At the r2SCAN+D3(BJ) level, C6H10O3 (space group P32) (at 4 GPa) shows an atomic volume of 7.0 A^3/atom. In experiments on C6H10O3 (P32) at ambient pressure, the volume is 8.81 Å³/atom (180 K, diffraction).
According to r²SCAN, CaNOY (space group #123) has a compression modulus of 143 GPa.
At the r2SCAN+rVV10 level, barium magnesium aluminum arsenide (Ba2MgAl2As4) (space group #12) shows a B/G of 1.73, a longitudinal wave speed cL of 4.35 km s⁻¹, a shear wave velocity of 2.49 km s⁻¹, an average speed of sound of 2.77 km s⁻¹, a θ_Debye of 280 K and a minimal lattice thermal conductivity (k_min) of 0.60 W m-1 K-1.
At the r²SCAN level, gamma-BeLi2O4Si (600 K) shows a phonon thermal conductivity along the a axis of 6.2 W m-1 K-1, a LTC along the b-axis of 6.7 W m-1 K-1 and a phonon thermal conductivity parallel to c of 8.6 W m-1 K-1.
At the r²SCAN level, barium vanadium nitride (BaVN2) (space group #64) shows a bandgap pressure coefficient αP of 12.9 meV/GPa, a computed ∂Eg/∂(ln V) of -1.20 eV, a computed aV (lowest direct gap) of 0.93 eV and an inverse volume compressibility of 92.9 GPa.
At the r2SCAN+rVV10 level, InSbTe3 (space group #11) (300 K) shows a median mean free path of heat-carrying phonons of 28 nm, a median group speed of heat-conducting phonon modes of 1.5 km s⁻¹ and a median heat-carrier lifetime of 17 ps.
According to HSE06 + spin-orbit coupling, electrons in chalcopyrite CdSnAs2 (space group I-42d) has a S (900 K, doping 1e+18 cm⁻³) of -145 μV K⁻¹ and a S (900 K, doping 1e+19 cm⁻³) of -99 μV K⁻¹.
According to r²SCAN, the a-SiO2–Hf3Ta interface (remark: a learned potential made the glass) has an EWF of 3.705 eV, a metal work function after separation from the dielectric of 3.431 eV and an unrelaxed work of adhesion of 3.547 J/m².
According to HISS, the Ga2In3P3Sb2(010) surface (space group #8) (6.3 Å thick film) has a computed minimum direct energy gap of 1.417 eV.
At the SOGGA level, platinum palladium nickel germanide (PtPd2NiGe4) (space group #6) (+4.5% uniaxial deformation along [001]) shows an atomic volume of 15.3 A^3/atom.
According to r2SCAN with HSE06 band edges, interstitial O in Ca2Al2O5 (space group Fmmm) (remark: further charges may be stable) has a transition level ε(0/-1) measured from the VBM of 2.18 eV, a transition level ε(0/-1) measured down from the CBM of 2.98 eV, a transition level ε(-1/-2) measured from the VBM of 2.28 eV and a transition level ε(-1/-2) measured down from the CBM of 2.87 eV.
According to r²SCAN, the (10-11) facet of silver indium phosphide (Ag4InP10) (space group #160) (Ag2InP termination above 3 P and, on the other side, AgP3 termination above 3 P) has an average surface energy of 0.51 J/m² and an average tensile surface stress (τ11 + τ22)/2 of 0.3 N/m.
At the r²SCAN level, intermetallic HfTi2Sn (space group #123) shows a N(EF) including spin-orbit coupling of 0.94 per eV per atom.
According to r2SCAN+rVV10, CsH4I2N (space group #141) has a valence-band separation Ev1 − Ev2 of 0.00 eV.
At the r²SCAN level, the intermetallic W3Mo(001) surface (space group #71) (2 W termination above WMo and, on the other side, WMo termination above 2 W) shows an average surface energy of 3.40 J/m² and an average tensile surface stress (τ11 + τ22)/2 of 4.0 N/m.
According to r²SCAN, Nb8Re (space group I4/mmm) has an atomic volume of 17.6 A^3/atom.
According to r²SCAN, strontium nickel silicide (SrNi2Si) (space group #59) has a 3d orbital population per Ni atom (occupied states) of 9.0, an occupied Ni 3d band center relative to the Fermi level of -2.09 eV, a 3p orbital population per Si atom (occupied states) of 3.5 and an occupied Si 3p band center relative to the Fermi level of -3.57 eV.
According to MACE-MPA-0 (machine-learned potential), yttrium zirconium oxide (YZrO2) (space group #123) has a compression modulus of 179 GPa.
At the AMSET without the carriers' screening of phonons (r2SCAN's bands fitted to HSE06's, with spin-orbit coupling) level, MoSeTe (space group #164) shows a ratio of POP to total scattering rate for electrons in the pristine crystal at T = 900 K of 67 %, a best-to-worst-axis S²σ ratio at 900 K from AMSET, at the electron concentration that maximizes the best-axis S²σ of 1.9, a maximum n-type power factor along the best axis at 900 K (AMSET) of 85.3 μW/(cm K²), an n-type electrical conductivity from AMSET at a carrier density of 10¹⁹ cm⁻³ and T = 900 K of 47 S/cm and a μn from AMSET at 900 K and 10¹⁹ electrons/cm³ of 29 cm2/V·s.
At the r²SCAN level, Hf4NiCuSb2 (space group Pm) shows a NN Ni–Sb separation of 2.56 Å, a NN Cu–Sb separation of 2.57 Å, a NN Hf–Ni separation of 2.65 Å and a NN Hf–Cu separation of 2.70 Å.
According to r2SCAN+rVV10, Pm-3m BaMoO3(110) on P63/mmc Ru(10-10), fit 3 has a work per unit area to separate the interface into two free surfaces of 2.01 J/m², a shortest distance across the interface of 1.95 Å and a contact potential across the interface of -1.40 eV.
At the r²SCAN level, the inner-shell 1s electrons of N atoms in wurtzite GaN (space group #186) (reference: TiN, in space group 225) shows a BE relative to the VBM of 395.70 eV, a core-level binding energy shift of -1.47 eV, an initial-state core-level shift of -2.37 eV and a core-level shift due to final-state effects of 0.90 eV.
At the r²SCAN level, Al2Bi8CrO36Si9 (space group #1) shows a computed band-gap energy of 0.57 eV.
According to r²SCAN, BiAl(PO4)2 (space group C2/m) has a 6s orbital population per Bi atom (occupied states) of 1.9, a Bi 6s-band center vs. VBM (occupied states) of -8.17 eV, a 6p orbital population per Bi atom (occupied states) of 1.1, a Bi 6p-band center vs. VBM (occupied states) of -4.16 eV, a 3p orbital population per Al atom (occupied states) of 0.7 and an Al 3p-band center vs. VBM (occupied states) of -5.63 eV.
According to HSE06 + spin-orbit coupling, hole-type charge carriers in CNa2O3 (space group #12) has a maximum S²σ/τ at room temperature of 11 ×10¹⁰ W/(m K² s), a maximum S²σ/τ at 600 K of 23 ×10¹⁰ W/(m K² s) and a maximum S²σ/τ at 900 K of 28 ×10¹⁰ W/(m K² s).
According to r2SCAN+U, manganese scandium vanadium oxide (MnSc2VO6) (space group #1) (300 K) has a lattice thermal conductivity along the a axis within a single 100 nm grain of 5.0 W m-1 K-1, a grain-interior phonon thermal conductivity parallel to b at 100 nm grain size of 4.8 W m-1 K-1 and a lattice thermal conductivity along the c axis within a single 100 nm grain of 4.7 W m-1 K-1.
According to r²SCAN, intermetallic CaLaPd2Al4 (space group #38) has a zz component of the Ca electric-field-gradient tensor in its principal axis system of -2.84 ×10²¹ V/m², a Ca quadrupolar asymmetry parameter ηQ of 0.74, an absolute value of eQV_zz/h at the calcium nucleus of 2.81 MHz, a highest-frequency Ca NQR line of 0.566 MHz, a zz component of the La electric-field-gradient tensor in its principal axis system of 13.2 ×10²¹ V/m² and a La quadrupolar asymmetry parameter ηQ of 0.73.
According to PBE0+SOC, RbMgTlF4 (space group I4mm) (-2.4% biaxial strain in the (001) plane) has a computed band-gap energy of 5.60 eV.
At the r2SCAN+rVV10 level, SrLaAuSe2S (space group Cmcm) shows a percentage change in lattice constant a for a volume change of 1% of 0.28, a per cent change in b-axis length for a unit-cell volume change of 1 per cent of 0.40 and a percent change in lattice parameter c per 1% change in volume of 0.32.
At the r2SCAN+rVV10 level, barium titanium selenide (Ba2TiSe4) (space group #11) shows a specific heat at constant volume at 298 K of 0.260 J g⁻¹ K⁻¹.
According to r²SCAN, magnesium scandium sulfide (MgSc2S4) (space group #227) (300 K) has an upper cut-off frequency enclosing 50% of the integrated spectral thermal conductivity κ(ω) of 56 cm⁻¹ and an upper cut-off frequency enclosing 90% of the integrated spectral thermal conductivity κ(ω) of 161 cm⁻¹.
At the r²SCAN level, magnesium indium tin oxide (MgIn2SnO6) (space group #146) (+0.5% uniaxial deformation along [1-100]) (remark: without LO-TO splitting) shows a top zone-centre optical mode of 634 cm⁻¹.